Computed values

formula & space group & case & theory & remark & result & observed \\
\hline
MoRu12 & Im-3 & - & PBEsol & - & density of states within about 0.4 eV of the Fermi level 1.102 states/eV per atom & - \\
AgCrTaS$_4$ & Imma, no. 74 & - & r²SCAN + spin-orbit coupling & - & magnetic anisotropy constant 0.18 MJ/m³; magnetic anisotropy field 1.5 T; magnetic hardness parameter 1.62; bound on the energy product 17 kJ/m³; spin magnetisation 0.29 T & - \\
Ta$_{14}$Ni & P4$_2$/mnm, no. 136 & - & r2SCAN & - & states at the Fermi level per eV per atom of its element (Ta 5d) 0.74; states at the Fermi level per eV per atom of its element (Ni 3d) 0.60 & - \\
V$_2$MoCr$_2$ & R-3m, no. 166 & - & r2SCAN & - & interband ε2 (0.5 eV) 113; interband ε2 (0.75 eV) 53; interband ε2 (1 eV) 47; interband ε2 (1.25 eV) 38; interband ε2 (1.5 eV) 29; interband ε2 (2 eV) 33 & - \\
Ca$_6$SnO$_8$ & Fm-3m, no. 225 & Ca monovacancy, in the growth that favours it most & r²SCAN with HSE06 band edges & further charges may be stable & formation energy with Fermi level at valence band top (charge +4) 4.11 eV; formation energy with Fermi level at valence band top (charge +3) 3.79 eV; formation energy with Fermi level at valence band top (charge +2) 3.47 eV; formation energy with Fermi level at valence band top (charge +1) 4.01 eV; formation energy with Fermi level at valence band top (charge 0) 4.96 eV; formation energy with Fermi level at valence band top (charge -1) 4.97 eV & - \\
beta-silver vanadium trioxide & Cm, no. 8 & F substituting for O, site 2a at 0.29 0 0.62, in equilibrium with the phases into which the crystal would decompose & r²SCAN with HSE06 band edges & further charges may be stable & formation energy with Fermi level at valence band top (charge +1) -1.16 eV; formation energy with Fermi level at valence band top (charge 0) 0.44 eV & - \\
LuCo3B2 & P6/mmm & - & BLYP & - & lattice constant a 5.019 Å; lattice constant c 3.038 Å & a = 4.959, c = 3.035 Å (diffraction) \\
C19H12CoN4O4 & Cc & - & r²SCAN+rVV10 & - & energy above hull 221 meV/atom; cohesive energy 5.43 eV/atom; density 1.75 g/cm³ & - \\
Li4NiTaO6 & C2 & - & r²SCAN+U & - & calculated least direct gap 1.00 eV; calculated band gap with spin-orbit coupling 0.76 eV & - \\
SrMg$_2$Ni$_9$ & R-3m, no. 166 & - & r2SCAN & - & quadrupole coupling size (Mg) 0.698 MHz; highest NQR line (Mg) 0.209 MHz & - \\
β-nickel monoaluminide & - & - & vdW-DF3-opt2 & - & isotropic shear modulus 74.2 GPa; isotropic Young's modulus 194 GPa; isotropic Poisson's ratio 0.306; elastic constant C11 216 GPa; elastic constant C12 142 GPa; elastic constant C13 142 GPa & shear modulus 71.5 GPa (polycrystal, 295 K), Young's modulus 188 GPa (B2, polycrystal, 298 K, stoichiometric), Poisson's ratio 0.313 (polycrystal, 295 K), C11 204.6 GPa (single crystal), C12 143.2 GPa (B2) \\
cubic antiperovskite Ca3GeO & Pm-3m & Tm on Ca's site, in the growth that favours it most & r²SCAN with HSE06 band edges & further charges may be stable & formation energy with Fermi level in mid gap 0.40 eV & - \\
K$_2$CoBr$_2$F$_2$ & C2/m, no. 12 & - & r²SCAN+U & - & electrons per atom (filled shells, F 2p) 5.8; band centre from the valence band top (filled shells, F 2p) -2.96 eV & - \\
Ag$_2$CdSiTeS$_3$ & Cm, no. 8 & - & r²SCAN + spin-orbit coupling & The undoped crystal's own electrons and holes change the coefficient by 10 μV/K or more up to 10¹⁸ per cm³ at 900 K, and the second set's often at heavier doping and lower temperature too. Those values hang on the gap, and on giving electrons and holes the same relaxation time. r2SCAN usually makes a gap too narrow. HSE06 gives these bands a gap of 1.49 eV & undoped Seebeck coefficient with scattering by density of states (600 K) -794 μV/K; undoped Seebeck coefficient with scattering by density of states (900 K) -527 μV/K & - \\
In3AsSe3 & Pmn21 & - & HSE06 + spin-orbit coupling & - & undoped Seebeck coefficient with scattering by density of states (600 K) -825 μV/K; undoped Seebeck coefficient with scattering by density of states (900 K) -543 μV/K & - \\
LaNi$_8$P$_2$ & C2/m, no. 12 & neutral Ni monovacancy (next to 9 Ni and 2 P), 33-atom cell & optB88-vdW & - & density of states within about 0.4 eV of the Fermi level 0.806 states/eV per atom & - \\